Calculations on Y3AgPd2Si2Ge [No. 38] (+1% uniaxial strain along [100]) with r2SCAN yield a mean atomic volume of 19.4 Å^3/atom.
With PBEsol, we obtain for Cd2STe [No. 115] (+3.6% uniaxial strain along [100]) a mean atomic volume of 29.4 Å^3/atom.
With AM05, we obtain for NaBaP3O9 [No. 19] a mean atomic volume of 14.6 Å^3/atom. Experiment gives NaBaP3O9 (P212121) a volume of 14.02 Å³/atom (diffraction).
Calculations on Cd5SSeTe3 [No. 160] (R3m order with 21% unlike pairs) with Stillinger-Weber (force field) yield a mean atomic volume of 30.7 Å^3/atom.
Calculations on In3AlP4 [P-43m] with r2SCAN yield a mean atomic volume of 24.3 Å^3/atom.
Calculations on CdHfO3 [No. 148] (at 6 GPa) with PBEsol yield a mean atomic volume of 12.4 Å^3/atom.
Calculations on Ag2CdSiSe3Te [No. 8] with PBEsol yield a mean atomic volume of 26.2 Å^3/atom.
With r2SCAN, we obtain for Cu4Zn [No. 71] (no spin) a mean atomic volume of 11.8 Å^3/atom.
With r2SCAN, we obtain for La3NiPt2ZnSn2 [Amm2] a mean atomic volume of 22.6 Å^3/atom.
Calculations on Ga2Al3P3As2 [No. 44] (at 1 GPa) with GFN1-xTB (tight binding) yield a mean atomic volume of 21.6 Å^3/atom.
With r2SCAN, we obtain for Nb5Au4Si4 [No. 87] a mean atomic volume of 16.4 Å^3/atom.
With vdW-DF2, we obtain for GaAlTe2Se [Cmc21] a mean atomic volume of 30.7 Å^3/atom.
Calculations on Y4SbS3 [No. 139] with HSE12s yield a mean atomic volume of 23.2 Å^3/atom.
With HSE06, we obtain for LaBiFe2O6 [No. 146] a mean atomic volume of 12.2 Å^3/atom.
Calculations on B7N5P2 [R3m] (+1.5% biaxial strain in the (11-20) plane) with SevenNet-0 (machine-learned potential) yield a mean atomic volume of 7.7 Å^3/atom.
Calculations on Ti2TaO2N3 [No. 63] with r2SCANh yield a mean atomic volume of 11.8 Å^3/atom.
With PBEsol, we obtain for Sc3Ga2Al3As8 [Cmm2] a mean atomic volume of 24.7 Å^3/atom.
With r2SCAN+rVV10, we obtain for SrHgI2 [No. 166] a mean atomic volume of 44.8 Å^3/atom.
With r2SCAN, we obtain for Zn2Co3AlS8 [P-43m] a mean atomic volume of 16.2 Å^3/atom.
Calculations on KBiSe2 [No. 166] with r2SCAN+rVV10 yield a mean atomic volume of 30.0 Å^3/atom. In experiments on it, the volume is 30.22 Å³/atom (298 K, diffraction).
Calculations on Pt3TeS5 [No. 8] (-3% uniaxial strain along [010]) with BEEF-vdW yield a mean atomic volume of 22.5 Å^3/atom.
Calculations on BaAg2MnO6 [No. 1] with r2SCAN yield a mean atomic volume of 14.7 Å^3/atom.
With r2SCAN+rVV10, we obtain for C16H14Cl2N2O2 [No. 2] a mean atomic volume of 9.6 Å^3/atom. When it is measured, the volume is 10.34 Å³/atom (273 K, diffraction).
With r2SCAN+U, we obtain for Co3B7O13I [No. 161] a mean atomic volume of 9.4 Å^3/atom. Experiment gives Co3B7O13I (F-43c) a volume of 9.25 Å³/atom (diffraction).